Calculated properties

HfSnSe2Te2 (space group P-3m1), V substituting for Hf, 1 in 4 / DFT (LDA) (remark: doubtful) / total spin moment per cell 1.397 μ_B
niobium pentoxide (Nb$_2$O$_5$) (space group No. 1) / DFT-r2SCAN / volume 14.2 Å3/atom; vs measured: Nb2O5 (C2/c): volume = 11.91 Å³/atom (diffraction)
LaNiO$_2$(O$_2$) (space group No. 2) / r2SCAN+U / bulk-to-shear modulus ratio 2.46 / longitudinal sound velocity 5.51 km/s / transverse acoustic velocity 2.83 km/s / average sound velocity 3.17 km/s / Debye temperature 403 K / κ$_L$,min 1.1 W/m-K
Mg8Ir4B (space group Fd-3m) / DFT-r2SCAN / DOS at the Fermi level (SOC included) 0.38 per eV per atom / atomisation energy per atom including spin-orbit effects 3.89 eV/atom
In$_7$Te (space group No. 225) / DFT-r2SCAN (remark: has imaginary modes; without LO-TO splitting) / highest Γ-point phonon frequency 105 1/cm
scheelite-type BaMoO4 (space group I41/a), C on O's site / r2SCAN with HSE06 band edges (remark: further charges may be stable) / unpaired electron count at charge +4 0.00 / unpaired electron count at charge +2 0.00 / unpaired electron count at charge +1 1 / unpaired electron count at charge 0 0.00 / unpaired electron count at charge -1 1 / unpaired electron count at charge -2 0.00
Ga$_2$CrVO$_6$ (space group No. 146) / r2SCAN+U / bulk-to-shear modulus ratio 3.00 / longitudinal sound velocity 7.62 km/s / transverse acoustic velocity 3.66 km/s / average sound velocity 4.11 km/s / Debye temperature 571 K / κ$_L$,min 1.8 W/m-K
NiPtAl12 (space group P-1) / N12 / calculated band gap 0.00 eV
Nb2Ru5SnB2 (space group P4/mbm) / DFT-r2SCAN / principal EFG component V$_{zz}$ at the B site 0.23 ×10²¹ V/m² / quadrupole asymmetry parameter for boron 0.29 / B NQCC (absolute value) 0.230 MHz / highest nuclear quadrupole resonance frequency of boron 0.117 MHz
MgGaAlTeSe$_3$ (space group No. 1) / r2SCAN+rVV10 / average on-site harmonic force constant for magnesium 90 N/m / average on-site harmonic force constant for gallium 150 N/m / average on-site harmonic force constant for aluminum 166 N/m / average on-site harmonic force constant for tellurium 120 N/m / average on-site harmonic force constant for selenium 126 N/m
CsKBeH$_4$ (space group No. 63) / r2SCAN shifted to the HSE06 gap / direct-transition absorption onset at α = 1 × 10⁴ cm⁻¹ 5.04 eV / calculated blueshift of the absorption onset from the bandgap 0.09 eV / direct-transition absorption onset at α = 10 × 10⁴ cm⁻¹ 5.44 eV / α$_{dir}$(589 nm) 0.00 per μm / ideal solar cell efficiency η (thickness L = 0.5 μm, direct absorption) 0.0 %
CaFe2O4 (space group Pnma), (410) surface / r2SCAN+U+rVV10 / surface formation energy 1.50 J/m²
ordered Ga$_{0.75}$Al$_{0.25}$N (space group No. 6), missing gallium atom ($\mathrm{V_{Ga}}$), 1a site (0.5, 0, 0.67), most favorable growth conditions for the defect / r2SCAN with HSE06 band edges / formation energy in the +3 charge state with the Fermi level at the valence band maximum 5.12 eV / formation energy in the +2 charge state with the Fermi level at the valence band maximum 5.99 eV / formation energy in the 0 charge state with the Fermi level at the valence band maximum 7.00 eV / formation energy in the -1 charge state with the Fermi level at the valence band maximum 8.68 eV / formation energy in the -2 charge state with the Fermi level at the valence band maximum 10.77 eV / formation energy in the -3 charge state with the Fermi level at the valence band maximum 13.42 eV
ScV2Ru3 (space group P4/mmm) / DFT-r2SCAN / distance between the nearest vanadium and ruthenium atoms 2.56 Å / distance between the nearest scandium and ruthenium atoms 2.77 Å
Cs$_2$BaBe$_2$F$_8$ (space group No. 166) / DFT-r2SCAN / distance between the nearest beryllium and fluorine atoms 1.54 Å / distance between the nearest barium and fluorine atoms 2.69 Å / distance between the nearest cesium and fluorine atoms 2.91 Å
La5Sb4Te (space group Immm) / r2SCAN+rVV10, with independent particles / film extinction coefficient at 193 nm 1.98 / film refractive index at 193 nm 1.47